For phosphorus, the first ionization potential is 10.49 eV. In the gas phase, sulfur has a first ionization potential of 10.36 eV as a free atom. For chlorine, the first ionization potential is 12.97 eV. The first ionization potential of the argon atom is 15.76 eV. What is the first ionization potential of potassium? It is 4.34 eV. The first ionization potential of calcium is 6.11 eV.